Calculated properties

DFT-PBEsol run on cubic Mg2Cd (Fm-3m, No. 225), lattice fixed to that of Mg2Sn finished: electron-phonon resistivity at 300 K = 7.0 uOhm cm
DFT (r2SCAN) run on cubic ordered Ta0.5Nb0.5W (F-43m, No. 216), lattice fixed to that of TaW2Mo (remark: doubtful) finished: electron-phonon resistivity at 300 K = 6.2 uOhm cm
DFT-PBEsol run on B2 MgAg (Pm-3m) finished: electron-phonon resistivity at 300 K = 3.8 uOhm cm; vs experiment: resistivity = 4.873 μΩ cm
DFT-PBEsol run on α-nickel(II) sulfide (P63/mmc, No. 194) finished: electron-phonon resistivity at 300 K = 41.3 uOhm cm
DFT-PBEsol run on B2 cobalt aluminide, (111)-plane biaxial strain: +0.75% finished: electron-phonon resistivity at 300 K = 3.9 uOhm cm; vs experiment: unstrained CoAl (Pm-3m): resistivity = 14 μΩ cm (295 K)
DFT (r2SCAN) run on orthorhombic Sr2Pt2Cd (Immm, No. 71) finished: electron-phonon resistivity at 300 K = 14.6 uOhm cm
DFT (r2SCAN) run on trigonal MoVC (P3m1, No. 156) finished: electron-phonon resistivity at 300 K = 12.6 uOhm cm
DFT (r2SCAN) run on hexagonal LaTiSn3 (P63/mmc, No. 194) finished: electron-phonon resistivity at 300 K = 41.0 uOhm cm
DFT-PBEsol run on fcc copper finished: electron-phonon resistivity at 300 K = 1.7 uOhm cm; vs experiment: resistivity = 1.67 μΩ cm (293 K, bulk)
DFT-PBEsol run on orthorhombic ordered Zr0.5Ti0.5Si2 (F222, No. 22) finished: electron-phonon resistivity at 300 K = 12.8 uOhm cm
DFT-PBEsol run on L12 scandium trialuminide, -4.5% equibiaxial strain in (110), other strain components zero finished: electron-phonon resistivity at 300 K = 4.9 uOhm cm
DFT (r2SCAN) run on hexagonal close-packed zinc finished: electron-phonon resistivity at 300 K = 5.3 uOhm cm; vs experiment: resistivity = 6.1 μΩ cm (hcp, 293 K)
DFT-PBEsol run on D022-TiGa3, (001)-plane biaxial strain: +0.5% finished: electron-phonon resistivity at 300 K = 12.4 uOhm cm
DFT-PBEsol run on NiAs-type PtSn finished: electron-phonon resistivity at 300 K = 7.6 uOhm cm
DFT (r2SCAN) run on cubic CuY (Pm-3m, No. 221) finished: electron-phonon resistivity at 300 K = 18.4 uOhm cm
DFT-PBEsol run on rhombohedral NaZn4SnAs2 (R-3m, No. 166) finished: electron-phonon resistivity at 300 K = 41.7 uOhm cm